formula  space group  case  theory  remark  result  measured
half-Heusler TiCoSb  -  +2.4% biaxial strain in the (001) plane  rVV10  -  calculated direct band gap 1.535 eV  -
cubic diamond (C)  -  +1.6% uniaxial strain along [001]  DFT (PBEsol)  -  density 3.519 g cm⁻³; avg. NN distance r_NN 1.544 Å; shortest bond length from C to its first coordination sphere 1.544 Å; largest C–ligand distance in the first coordination shell 1.544 Å; average transverse strain -0.172 %  unstrained C (diamond, Fd-3m): density = 3.51 g/cm³ (298 K, type I)
HfNiSi  Pnma  -  DFT (PBE)  -  density 9.97 g cm⁻³; signed distance to the hull of all other phases (positive above) -47 meV atom⁻¹; cohesive energy of the solid 6.13 eV/atom; DOS at E_F 0.15 per eV per atom  -
rutile SnO2  -  +3% biaxial strain in the (001) plane  DFT (PBEsol)  -  calculated E_g 0.7 eV  SnO2 (P42/mnm): band gap = 3.5 eV (n-type electrode)
Lu3Pd3Sb2As  P-62m  -  a learned potential, quasi-harmonic to first order, on a structure that the potential relaxed and DFT didn't  -  average linear thermal expansion coefficient at 300 K (machine-learning potential) 14.3 ppm/°C; linear thermal expansivity α averaged over 300–1000 K with a machine-learned force field 14.5 ppm/°C; Grüneisen parameter γ at 300 K (MLIP) 2.33; thermal pressure coefficient αK_T at 300 K (MLIP) 4.68 MPa/K; linear thermal expansion coefficient along the a axis at 300 K from a machine-learning potential 15.0 ppm/°C; α_b (300 K, MLIP) 15.0 ppm/°C  -
EuB4O6F2  P-3  -  r2SCAN meta-GGA  -  density 4.07 g cm⁻³; signed distance to the hull of all other phases (positive above) 77 meV atom⁻¹; cohesive energy of the solid 6.33 eV/atom  -
Fe2Co  Fmmm  (010) face, 9.9 Å film  DFT (PBEsol)  -  spin polarization around the Fermi energy -46.87 %; highest spin moment of any atom 2.683 Bohr magnetons  -
TeO2  P212121  -  r²SCAN+rVV10  -  density 6.08 g cm⁻³; cohesive energy of the solid 3.85 eV/atom  TeO2 (P41212): cohesive energy = 3.57 eV per atom (heats of formation); TeO2 (paratellurite, P41212): density = 5.99 g/cm³ (298 K)
CsMgF3  Pm-3m  -  DFT (PBEsol)  -  density 4.867 g cm⁻³; avg. NN distance r_NN 2.264 Å; cell length a 4.181 Å; average nearest-neighbor distance at the 12-coordinate Cs site 2.956 Å  -
MoPt2Si3  Pmc21  Ge_Si (next to 2 Mo, 4 Pt and 2 Si), 1 in 12  DFT (PBEsol)  -  cell length a 3.486 Å; unit-cell parameter b 9.181 Å; c-axis lattice parameter 5.490 Å; ⟨d⟩ from the doped site to its 8 NNs 2.610 Å; per-atom volume change ΔV/V_0 0.717 %  -
ScCoSi2  Cmcm  -  r²SCAN+rVV10, from the Fermi surface  -  mean plasma frequency 4.70 eV  -
MgHfNi2P2  P21/m  -  r2SCAN meta-GGA  -  net magnetization 0.0 μB/atom  -
TaMo2CN2  P-6m2  -  DFT (PBEsol)  -  minimum optical phonon frequency ω_min at the Γ point (imaginary modes negative) 141.2 cm-1; ρ_ab (phonon-limited, 300 K) 15.36 μΩ-cm; ρ_c (phonon-limited, 300 K) 13.82 μΩ-cm; λ_e-ph 0.292; 300 K electron mean free path 9.953 nm  -
AlGaN:Si (Al content 90%, Si concentration 10^17.6 cm⁻³, T_growth = 1300 °C, Δμ(N) = −0.18 eV)  -  -  Ours   (r²SCAN, Freysoldt)  the most electrons that any dose of the donor gives  log₁₀(doping limit/cm⁻³) 17.17  -
cubic CsPbF3  Pm-3m  -  r2SCAN meta-GGA  -  density 5.84 g cm⁻³; signed distance to the hull of all other phases (positive above) 12 meV atom⁻¹; cohesive energy of the solid 3.92 eV/atom  density = 6 g/cm³
CoTaO4  I41md  -  r²SCAN+U  -  maximum altermagnetic spin splitting 0.38 eV; avg. altermagnetic splitting ΔE_avg 0.070 eV  -
HfSiC2  P3m1  at 4 GPa  AM05  -  volume per atom 13 Å³/atom  -
Cs2GeF6  Fm-3m  on the lattice of Cs2SiF6  DFT (PBEsol)  -  calculated E_g 6.4 eV  -
rock-salt LiBr  Fm-3m  -  DFT (PBEsol)  -  volume per atom 20 Å³/atom  volume = 20.81 Å³/atom (diffraction)
TiMo2AlC2  P63/mmc  -  isotropic Eliashberg theory in PBEsol  -  superconducting critical temperature T_c from the isotropic Eliashberg equations 1.4 K  -
NaVN2  P41212  -  r2SCAN meta-GGA  -  formation energy from the elements -0.9 eV/atom  -
LaBO3  Pnma  -  DFT (PBEsol)  -  calculated E_g 4.7 eV  -
CrTiTaO6  P42nm  -  DFT (PBE)  -  volume per atom 11 Å³/atom  -
TiS  P4/nmm  -  CHGNet 0.3.0 (machine-learned potential)  doubtful: it relaxed to a cell whose proportions differ from the given one's by over 8%  VRH shear modulus G 18.83 GPa; polycrystalline Young's modulus (Hill) 49.73 GPa; second-order elastic constant C11 123.8 GPa; second-order elastic constant C12 54.96 GPa; second-order elastic constant C13 17.35 GPa; second-order elastic constant C33 49.06 GPa  -
TaVC  P3m1  -  WC  -  average DOS within approximately ±0.2 eV of the Fermi level 0.389 states/eV per atom; average electron speed at the Fermi level 2.595 10⁵ m/s  -
InGaAlP3  P3m1  -  HSE03  -  calculated direct band gap 1.792 eV  -
ScAlN2  R3m  -0.8% uniaxial strain along [1-100]  DFT (PBEsol)  -  volume per atom 12 Å³/atom  -
Eu2PO3N  Cmc21  -  r²SCAN+rVV10  -  density 6.54 g cm⁻³; signed distance to the hull of all other phases (positive above) 98 meV atom⁻¹; cohesive energy of the solid 5.65 eV/atom  -
Li7N2Cl  Cmcm  -  r2SCAN meta-GGA  -  formation energy from the elements -0.7 eV/atom  -
TlRu2O4(PO4)  C2  -  r2SCAN meta-GGA  -  density 5.82 g cm⁻³; cohesive energy of the solid 4.82 eV/atom  -
KCu4In4  I4/m  -  r2SCAN meta-GGA  -  highest zone-centre vibrational wavenumber excluding the longitudinal-optical (LO) shift 214 cm-1; lowest optic-mode frequency ω_opt,min 51 cm-1; ν(K) for oscillation in unison with its own images 68 cm-1  -
Na2NiO2  Immm  -  r²SCAN+rVV10  -  incompressibility 85 GPa  -